Calculated properties

Crystal	Symmetry	System	Functional	Remark	Result	experimental value
S	P3$_{2}$21	-	r²SCAN and r²SCAN+rVV10	signs depend on the cell's orientation	electronic term of the EO tensor element r$_{11}$ -0.10 pm/V; electronic term of the EO tensor element r$_{41}$ 0.00 pm/V	-
hcp Fe	P6$_{3}$/mmc	(11$\bar{2}$0) in-plane biaxial strain of -1.5%	DFT (PBEsol)	-	electronic density of states near the Fermi level (within about 0.2 eV) 1.150 states/eV per atom; Fermi velocity averaged over the Fermi surface 3.855 10⁵ m/s; energy difference ΔE with respect to the unstrained lattice 9.860 meV/atom; mean biaxial stress (tension positive) -10.77 GPa	-
Ga2Te3	I41md	-	DD-r²SCANH+SOC	-	calculated bandgap 1.77 eV	Ga2Te3 (defect zincblende, F-43m): band gap 1.35 eV
CePu2O4	Fd-3m	-	r²SCAN+U	-	nearest-neighbour Ce–O distance 2.35 Å; nearest-neighbour Pu–O distance 2.39 Å	-
AgInW$_{2}$O$_{8}$	P2/c	electron carriers	HSE06 + SOC	-	S (600 K, doping 1e+18 cm⁻³) -791 uV/K; S (600 K, doping 1e+19 cm⁻³) -592 uV/K; S (600 K, doping 1e+20 cm⁻³) -394 uV/K; S (600 K, doping 1e+21 cm⁻³) -196 uV/K	-
Co4ZnGa3	R-3m	(11-20) surface, 6.0 Å film	HISS	doubtful: it includes the strain energy of another functional's geometry	E$_{surf}$ -0.18 J m⁻²	-
Ag$_{3}$Al$_{5}$	C2/m	-	r2SCAN meta-GGA	-	nearest-neighbour Ag–Al distance 2.76 Å; first-neighbor distance r(Al–Al) 2.78 Å	-
AuGaS2	Cc	(010) surface, 16.8 Å film	rev-vdW-DF2	-	surface ionisation energy 5.88 eV	-
Sn$_{3}$PO$_{4}$F$_{3}$	R3	-	WC	-	calculated minimum vertical band gap 3.507 eV	band gap 4.31 eV (powder, 295 K, diffuse reflectance)
BaAg$_{2}$Au	R3m	-	r2SCAN meta-GGA	-	bare plasma frequency ω$_{pl}$ 4.06 eV; r.m.s. Fermi speed 7.69 ×10⁵ m/s; ρλ 24.4 ×10⁻¹⁶ Ω m²; minimum plasma frequency 2.38 eV; highest plasma frequency ω$_{p}$ in any direction 4.67 eV; ρ × λ (best axis) 19.6 ×10⁻¹⁶ Ω m²	-
MnAuBr$_{6}$	C2/m	-	r²SCAN+U+rVV10 shifted to the HSE06 gap	-	long-wavelength index of refraction 2.64; clamped-ion dielectric permittivity ε(∞) 6.99; index of refraction at 589 nm 3.21; zero-frequency electronic birefringence Δn(0) 0.672; birefringence (λ = 589 nm) 2.098; direct optical absorption onset E$_{onset}$ at 1 μm⁻¹ 1.42 eV	-
La2Ni3CuSi4	P-4m2	-	r2SCAN meta-GGA	-	450 nm reflectance 42 %; 550 nm reflectance 41 %; 633 nm reflectance 45 %; 650 nm reflectance 46 %	-